Calculated properties

RhPtSb4 (space group P21/c)
functional: DFT-r2SCAN
plasma frequency ωp: 3.39 eV
root-mean-square Fermi velocity: 4.38 ×10⁵ m/s
ρ·λ: 20.7 ×10⁻¹⁶ Ω m²
minimum plasma frequency: 3.15 eV
plasma frequency along the direction where it is highest: 3.65 eV
ρ0λ along the best axis: 18.3 ×10⁻¹⁶ Ω m²

Rh2IrSe6 (space group C2/m)
functional: DFT-r2SCAN
remark: metallic, and in good metals electrons carry most of the heat
bulk modulus divided by modulus of rigidity: 1.90
longitudinal sound velocity vL: 4.72 km/s
vt: 2.62 km/s
Debye velocity: 2.92 km/s
ΘD: 324 K
minimum lattice thermal conductivity κ_min: 0.77 W/m-K

melt-quenched amorphous Si0.72Ge0.2Ti0.08Ox
functional: r²SCAN with HSE06's shift
remark: a learned potential made the glass
calculated E_Tauc: 5.315 eV
index of refraction at 633 nm: 1.520

LiAc4CuO8 (space group Cmmm)
functional: DFT-r2SCAN
zz component of the Li electric-field-gradient tensor in its principal axis system: 0.36 ×10²¹ V/m²
ηQ(Li): 0.01
magnitude of the Li quadrupole coupling constant: 0.346 MHz
highest NQR transition frequency for Li: 0.173 MHz
zz component of the Cu electric-field-gradient tensor in its principal axis system: -10.6 ×10²¹ V/m²
ηQ(Cu): 0.00

Ba6Ge2NH (space group P21/c)
functional: r²SCAN+rVV10
heat of formation: -0.71 eV/atom

zinc metasilicate (space group R3c)
functional: r²SCAN+D3(BJ)-ATM
lowest q = 0 optical phonon frequency ν_opt (minus sign if imaginary): 100.5 1/cm
one-third of the trace of the high-frequency dielectric tensor: 3.716
static refractive index n(0) averaged over directions: 1.928
double refraction (ne − no): -0.026
measured: ZnSiO3 (amorphous): refractive index 1.65 (at 589 nm)

Hf2AlN MAX phase (space group P63/mmc)
functional: r²SCAN+rVV10
heat of formation: -1.21 eV/atom

KY2F7 (space group Cmmm)
functional: SevenNet-0+D3(BJ) (machine-learned potential)
lowest q = 0 optical phonon frequency ν_opt (minus sign if imaginary): 37.12 1/cm

YAlO3 (space group Imma)
functional: DFT-PBEsol
lowest q = 0 optical phonon frequency ν_opt (minus sign if imaginary): 116.6 1/cm
one-third of the trace of the high-frequency dielectric tensor: 4.266
static refractive index n(0) averaged over directions: 2.065
measured: YAlO3 (Pnma): refractive index 1.95; YAlO3 (orthorhombic distorted perovskite (Pbnm), Pnma): electronic permittivity 3.625 (single crystal, along b, 300 K, spectroscopic ellipsometry)

Fe3Ga/HfO2
functional: r²SCAN with HSE06 band edges
remark: a learned potential made the glass; doubtful
φBp: 3.771 eV

chalcopyrite MgSnSb2
functional: r²SCAN+rVV10
modulus of elasticity in shear: 18.1 GPa
Young's modulus: 47.4 GPa
Poisson's ratio σ: 0.31
D_calc: 4.68 g/cm³
B: 42.1 GPa
Ranganathan–Ostoja-Starzewski anisotropy index: 0.70

orpiment (As2S3) (space group P21/c), on the r2SCAN+rVV10 structure
functional: r²SCANh
calculated energy gap: 2.68 eV
measured: band gap 2.6 eV (monoclinic)

Ac4Ni3FeO12 (space group P-1)
functional: r²SCAN+U
DOS at EF with SOC: 0.12 per eV per atom

B27 titanium monosilicide
functional: G₀W₀@r²SCAN
inelastic lifetime τ of 2 eV electrons in the G0W0 approximation: 6.07 fs
hot-electron inelastic mean free path at 2 eV calculated with G0W0: 1.1 nm
hot-electron inelastic mean free path at 5 eV calculated with G0W0: 0.5 nm
G0W0 quasiparticle lifetime of holes 2 eV below the Fermi level: 7.6 fs
inelastic mean free path (IMFP) of 2 eV holes from G₀W₀: 2.1 nm

Al2SnTe (space group I-42d)
functional: DFT-PBEsol
remark: doubtful
hole eff. mass (directional harmonic avg.): 0.179 m0

Y3Mg3AgGa2 (space group P-62m)
functional: DFT-r2SCAN
volume: 22.8 Å³ per atom

La8RhAg2 (space group C2/m)
functional: DFT-r2SCAN
Ag 4d electron count per atom (filled states): 9.7
centroid of the occupied Ag 4d PDOS (EF = 0): -5.12 eV

β-AlxIn1−xGaO3 (x = 0.75)/β-(AlxGa1−x)2O3 (x = 0.25), coherently strained to (010)-oriented β-Al0.75In0.25GaO3
functional: a dielectric-dependent hybrid+SOC
CBO (β-Al0.5Ga1.5O3 relative to β-Al0.75In0.25GaO3): -0.047 eV
calculated energy gap of β-Al0.75In0.25GaO3: 5.548 eV
calculated energy gap of β-Al0.5Ga1.5O3: 5.452 eV

BaNiIn (space group P21/m)
functional: r²SCAN+rVV10
Ba 5p electron count per atom (filled states): 5.9
centroid of the occupied Ba 5p PDOS (EF = 0): -14.01 eV
Ni 3d electron count per atom (filled states): 9.0
centroid of the occupied Ni 3d PDOS (EF = 0): -1.57 eV
In 5s electron count per atom (filled states): 1.4
centroid of the occupied In 5s PDOS (EF = 0): -5.44 eV

ordered Mg0.25Cd0.25Zn0.5O (space group Pmm2)
functional: r²SCAN+rVV10
lowest q = 0 optical phonon frequency ν_opt (minus sign if imaginary): 71.75 1/cm

Hf2Ni12Si7 (space group P-3)
functional: DFT-r2SCAN
mean density of states in a window of roughly ±0.4 eV centred on EF: 0.472 states/eV per atom

NiPdBi2 (space group P-3m1)
functional: DFT-r2SCAN
L* value: 83
CIELAB a*: 0.00
CIELAB b*: 2
colour coordinate C* (CIELAB): 2

Y4Pd3Zn (space group Pmm2)
functional: DFT-r2SCAN
elastic constant C44: 35.3 GPa
elastic constant C55: 18.7 GPa
elastic constant C66: 36.7 GPa

ordered K1.5Na0.5Te2O5 (space group Pm)
functional: DFT-r2SCAN
lowest q = 0 optical phonon frequency ν_opt (minus sign if imaginary): -115.0 1/cm
one-third of the trace of the high-frequency dielectric tensor: 2.913
static refractive index n(0) averaged over directions: 1.707

Ni2HfSb (space group P63/mmc)
functional: DFT-r2SCAN
remark: without LO-TO splitting
highest optical phonon frequency at Γ: 236 1/cm

Ba2Pd4Al3 (space group Cmce)
functional: DFT-r2SCAN
R at λ = 450 nm: 45 %
R at λ = 550 nm: 47 %
R at λ = 633 nm: 52 %
R at λ = 650 nm: 53 %

Sc4Pd2Cu (space group R-3m)
functional: DFT-r2SCAN
elastic constant C11: 125 GPa
elastic constant C12: 84.7 GPa
elastic constant C13: 70.9 GPa
elastic constant C33: 122 GPa
elastic constant C44: 38.2 GPa
elastic constant C14: 3.0 GPa

Ti3Cu2Ga (space group P4/mmm)
functional: DFT-r2SCAN
Im ε_inter at ħω = 3 eV: 12
Im ε_inter at ħω = 5 eV: 9.6

W2ReMoSn2 (space group Cmcm)
functional: DFT (LDA)
calculated energy gap: 0.00 eV

NiMnSc2O6 (space group R3)
functional: r²SCAN+U
modulus of elasticity in shear: 91 GPa
Young's modulus: 237 GPa

Co2PdPtMn8 (space group C2/m), on the lattice of Co2PdPtNi8
functional: DFT-HSE06
calculated energy gap: 0.00 eV

ordered Ge0.3Si0.7 (space group Imm2), keeping the Sn3Si7 lattice
functional: PET-MAD-S 1.6 (machine-learned potential)
lowest q = 0 optical phonon frequency ν_opt (minus sign if imaginary): 81.64 1/cm